Calculated properties

Within DFT (LDA), AgMgRbTe2 (Cmme, No. 67) is found to have a theoretical smallest direct gap of 2.045 eV.

C6H4IN3 (P21/c) was studied in r²SCAN+rVV10, where its electrons per atom (filled shells, I 5p) equals 4.8 and its band centre from the valence band top (filled shells, I 5p) equals -1.92 eV.

Within r²SCAN+rVV10, BaTaSe3 (P63/mmc) is found to have a reflectance (450 nm) of 29 %, a reflectance (550 nm) of 33 %, a reflectance (633 nm) of 35 % and a reflectance (650 nm) of 35 %.

Fe2NiI8 (C2/m, No. 12) was studied in r²SCAN+U+rVV10, where its energy above hull equals 92 meV/atom, its density equals 4.86 g/cm³ and its formation energy with spin-orbit coupling equals -0.211 eV/atom.

Within DFT-r2SCAN, a F dopant on an O site neighboring an O vacancy (F_O–V_O) in A-lanthanum oxide is found to have a binding energy (positive if they attract) (F_O(+1) + v_O(+2) → F_O–v_O(+3)) of -0.40 eV, a binding energy (positive if they attract) (F_O(+1) + v_O(+1) → F_O–v_O(+2)) of -0.19 eV and a binding energy (positive if they attract) (F_O(+1) + v_O(0) → F_O–v_O(+1)) of -0.15 eV.

Within DFT-r2SCAN, NbRh3In2 (P4/mmm) is found to have a colour CIELAB (L*) of 79, a colour CIELAB (a*) of 1, a colour CIELAB (b*) of 6 and a colour CIELAB (C*) of 6.

Sn4Cu4Zr3 (Immm, No. 71) was studied in DFT-r2SCAN, where its absorption of a small sphere in water (400 to 700 nm) equals 11 μm²/μm³ and its absorption of a small sphere in water (700 to 1350 nm) equals 4.9 μm²/μm³.

Within r²SCAN+U, Mn3WO6 (R3) (at 300 K) is found to have a median free path (heat carriers) of 36 nm, a median speed (heat carriers) of 2.8 km/s and a median lifetime (heat carriers) of 9.4 ps.

Within DFT-r2SCAN, NbIr5Al4 (P4/mmm) is found to have a nearest neighbours (Ir–Al) of 2.56 Å and a nearest neighbours (Nb–Ir) of 2.83 Å.

nickel oxide (Fm-3m, No. 225) (element: O) was studied in harmonic phonons (r²SCAN+U, with PBEsol+U's Born charges), where its lowest optical phonon at Γ (negative if imaginary) by r2SCAN+U equals 380 cm⁻¹, its highest phonon at Γ without the LO shift by r2SCAN+U equals 395 cm⁻¹, its lowest phonon among the waves that double the cell (negative if imaginary) by r2SCAN+U equals 182 cm⁻¹, its most imaginary phonon (negative, or 0 if there is none) by r2SCAN+U equals 0 cm⁻¹, its top of the phonon spectrum by r2SCAN+U equals 577 cm⁻¹ and its mean phonon frequency by r2SCAN+U equals 325 cm⁻¹. Experimentally, it has a highest zone-centre phonon of 399 cm⁻¹ (at room temperature, by infrared reflectivity, on a single crystal).

Within HSE06 + spin-orbit coupling, electrons in CaPbO3 (Pnma) is found to have a Seebeck coefficient at 900 K (doping 1e+18 per cm³) of -527 μV/K, a Seebeck coefficient at 900 K (doping 1e+19 per cm³) of -330 μV/K and a Seebeck coefficient at 900 K (doping 1e+20 per cm³) of -151 μV/K.

Y3O2F5 (Pnma, No. 62) was studied in DFT-HSE06, where its electronic permittivity equals 2.80, its refractive index equals 1.67, its birefringence equals 0.047, its reflectance below the gap equals 0.063 and its electronic polarisability equals 11.6 Å³ per formula unit.

Zn2NbTi3 (P4/mmm, No. 123) was studied in DFT-r2SCAN (remark: metallic, and in good metals electrons carry most of the heat), where its electronic thermal conductivity by Wiedemann Franz at 300 K (PBEsol) equals 15 W/(m K), its bulk over shear modulus equals 2.57, its longitudinal sound speed equals 5.20 km/s, its transverse sound speed equals 2.63 km/s, its mean sound speed equals 2.95 km/s, its Debye temperature equals 347 K and its minimum lattice thermal conductivity equals 0.91 W/(m K).

A N dopant on an O site (N_O) in SnTiO4 (I41md, No. 109) (at (0, 0.2, 0.24) on the 8b Wyckoff position) was studied in r²SCAN with HSE06 band edges, where its zero phonon line (electron capture at charge 0) equals 1.82 eV, its relaxation energy (electron capture at charge 0) equals 1.22 eV, its mean phonon energy (electron capture at charge 0) equals 59 meV, its lower bound on the Huang Rhys factor (electron capture at charge 0) equals 20.7 and its classical barrier to nonradiative capture (electron capture at charge 0) equals 0.08 eV.

Within r²SCAN+U, WO3 (Pm-3m) is found to have a density of 7.03 g/cm³ and an energy above competing phases of 38 meV/atom. Experiment gives WO3 (monoclinic, P21/c) a density of 7.2 g/cm³.

Within DFT-HSE06, Mo2OF8 (C2/m, No. 12) is found to have a sizes of the largest moments within atomic spheres (Mo) of 0.52 μB and a sizes of the largest moments within atomic spheres (O) of 0.21 μB.

Within DFT-r2SCAN, Cu2BaAs2 (P4/mmm, No. 123) (using the BaPd2As2 cell parameters) is found to have a lowest optical phonon at the zone centre (negative if imaginary) of 63.19 cm⁻¹.

Within DFT-r2SCAN, ZrCu2Te2Se (C2/m, No. 12) is found to have a plasma frequency of 0.41 eV, a rms Fermi velocity of 2.52 ×10⁵ m/s, a resistivity times mean free path of 839 ×10⁻¹⁶ Ω m², a lowest plasma frequency of 0.18 eV, a highest plasma frequency of 0.63 eV and a resistivity times mean free path along best axis of 389 ×10⁻¹⁶ Ω m².

copper bismuth oxide (P4/ncc, No. 130) (calculated at 600 K) was studied in DFT-r2SCAN, where its cubic forces at classical thermal displacements percent of harmonic equals 24, its four phonon percent of heat carrying phonons scattering equals 13 and its tunnelling percent of conductivity equals 19.

Ag2KSbS4 (I-42m, No. 121) was studied in r²SCAN and r²SCAN+rVV10 (remark: signs depend on the cell's orientation), where its ions' part of the Pockels coefficient (r41) equals 3.04 pm/V and its ions' part of the Pockels coefficient (r63) equals 1.85 pm/V.

Within DFT-r2SCAN, Cs3N4H12F3 (I-43d, No. 220) (remark: without LO-TO splitting) is found to have a highest zone-center phonon of 3436 cm-1.

PbZrO3(001) with a cubic CdS(100) overlayer was studied in r²SCAN+rVV10, where its work of separation equals 1.02 J/m², its shortest distance across equals 2.18 Å and its interface dipole equals -0.0168 eV.

CaFe2Si2B (P4/mmm) was studied in DFT-r2SCAN, where its absorption of a small sphere in water (400 to 700 nm) equals 13 μm²/μm³ and its absorption of a small sphere in water (700 to 1350 nm) equals 7.0 μm²/μm³.

Li5Mn (Cmmm, No. 65) was studied in PBEsol+DMFT (remark: not the ground state), where its largest lasting moment of a d shell in the paramagnet equals 3.900 μB and its largest instantaneous moment of a d shell equals 3.928 μB.